Computed values

[r2SCAN+rVV10 shifted to the HSE06 gap] C₁₄H₂₀N₂O₂S (P2₁, #4): refractive index for 589 nm light polarised parallel to the c-axis = 1.63, RI at 589 nm (along b) = 1.76, refractive index at 589 nm normal to the bc plane = 1.81
[r2SCAN+rVV10] GeNiS (P2₁3, #198), temperature: 300: maximum directional lattice thermal conductivity at 300 K from the Boltzmann transport equation with r2SCAN = 18.76 W/mK, isotope-pure κph at T = 300 K, averaged over directions (BTE, r2SCAN) = 20.20 W/mK, four-phonon scattering rate of heat-carrying phonons normalized to their total rate at 300 K (Boltzmann equation, r2SCAN functional) = 3.0 %, phonon mean free path at 50% cumulative lattice thermal conductivity at 300 K (BTE, r2SCAN) = 111.6 nm, a-axis lattice thermal conductivity at 300 K (r2SCAN, phonon BTE) = 18.76 W/mK, κL along b at 300 K (r2SCAN, phonon BTE) = 18.76 W/mK
[HSE06] Pt3Ag2 (I4/mmm), (110) surface, 5.9 Å film: computed band gap = 0.00 eV
[B3LYP] NiAs-type BaO (P63/mmc), +1.2% uniaxial strain along [1-100] (remark: without LO-TO splitting): highest-frequency Γ mode without LO–TO splitting = 424 cm-1; vs observed: unstrained BaO (Fm-3m): highest zone-centre phonon 146 cm⁻¹ (infrared TO mode)
[r²SCAN] Ca₃N₆Pa₂Pu (C2/m, #12): computed band gap = 0.00 eV
[r²SCAN] CaScAu4Zn2 (R-3m): reflectance at 450 nm = 59 %, reflectance at 550 nm = 63 %, reflectance at 633 nm = 69 %, reflectance at 650 nm = 71 %
[PBEsol] Ga₅N₄P (R3m, #160), neutral gallium vacancy (V_Ga) (site 2 of 5), 30-atom cell, chemical potentials of the pure elements: formation energy = 5.79 eV
[SevenNet-l3i5 (machine-learned potential)] Ga₂SSeTe (Cc, #9): formation energy per atom = -0.50 eV atom⁻¹
[HSE06] GeO₈Si₃ (P3₂21, #154), Ge 3d5/2 core electrons: VBM-referenced binding energy (BE) = 28.59 eV
[r²SCAN] Hf₄Ir₃Mn (I4/mmm, #139): Fermi-level DOS projected onto Hf 5d orbitals (per eV per Hf atom) = 0.36, Fermi-level DOS projected onto Mn 3d orbitals (per eV per Mn atom) = 0.33, Fermi-level DOS projected onto Ir 5d orbitals (per eV per Ir atom) = 0.41
[r²SCAN] Nb3Cr3C (Fd-3m): volume-normalized absorption cross section of a small nanosphere in water (400–700 nm) = 9.7 μm²/μm³, volume-normalized absorption cross section of a small nanosphere in water (700–1350 nm) = 3.2 μm²/μm³
[r2SCAN+rVV10 shifted to the HSE06 gap] C₁₂H₂₄N₁₀O₈Zn (P1̄, #2): refractive index n (λ → ∞) = 1.71, ε∞ = 2.92, index of refraction n for 589 nm light = 1.75, Δn(λ → ∞) = 0.380, 589 nm birefringence = 0.437, Abbe value = 22